Computed values

## chalcopyrite CdSiP2
HSE results
isotropic modulus of rigidity: 43.4 GPa
E (polycrystalline average): 111 GPa
aggregate Poisson's ratio: 0.278
elastic tensor component C11: 129 GPa
elastic tensor component C12: 58.8 GPa
elastic tensor component C13: 66.3 GPa

## Ba3LiSbO6 (R-3c)
r²SCAN results
O 2p electron count per atom (filled states): 5.3
centre of gravity of the occupied O 2p states with respect to the top of the valence band: -1.40 eV

## IrSc3Na3O8 (R-3m)
HSE results
highest Ir on-site moment magnitude within atom-centered spheres: 0.53 μ_B

## orthorhombic TiCaO3 (Pnma)
r2SCAN+U results
volume per atom: 11.2 A^3/atom
experiment: volume 11.18 Å³/atom (298 K, diffraction)

## SnMgRb2Cl6 (Fm-3m)
r2SCAN+rVV10 results
distance to the convex hull: 45 meV atom⁻¹
cohesive energy (E_coh): 3.44 eV atom⁻¹
mass density: 3.04 g/cm3
E_form (SOC): -1.951 eV atom⁻¹

## SrSi6 (Cmcm)
r²SCAN results
stiffness coefficient c11: 159 GPa
stiffness coefficient c12: 67.3 GPa
stiffness coefficient c13: 42.6 GPa
stiffness coefficient c22: 166 GPa
stiffness coefficient c23: 32.1 GPa
stiffness coefficient c33: 133 GPa

## CuGa3N20O56 (C2), (20-1) surface plane
r2SCAN+rVV10 results
specific surface energy: 0.20 J/m^2

## cubic ScN (100) contacted by cubic Na (100)
r2SCAN+rVV10 with HSE06 band edges results
remark: this method failed a lab check: a barrier's change between two metals on one substrate
n-type barrier height: -0.18 eV
p-type barrier height: 1.10 eV

## Al4CuPtEu2 (Amm2)
GGA-PBEsol results
electronic DOS in a window of about ±0.2 eV centered on the Fermi energy: 1.722 states/eV per atom
spin polarization around the Fermi energy: 70.48 %
shear modulus (VRH average): 38.72 GPa
Young's modulus (Voigt–Reuss–Hill average): 97.23 GPa
largest local spin magnetic moment μ_spin: 6.723 μ_B
Poisson's ratio (Voigt–Reuss–Hill average): 0.255

## In3GaN3Sb (Cm)
r²SCAN results
remark: doubtful
electronic DOS in a window of about ±0.4 eV centered on the Fermi energy: 0.174 states/eV per atom

## FeSi2 (Fm-3m), -0.5% (111) biaxial strain
DFT-LDA results
volume per atom: 12.4 A^3/atom
experiment: unstrained FeSi2 (P4/mmm): volume 12.47 Å³/atom (diffraction)

## Ti2SnC MAX phase (P63/mmc)
AM05 results
cell parameter a: 3.134 Å
lattice parameter c: 13.635 Å
experiment: a = 3.163, c = 13.679 Å (211 MAX phase)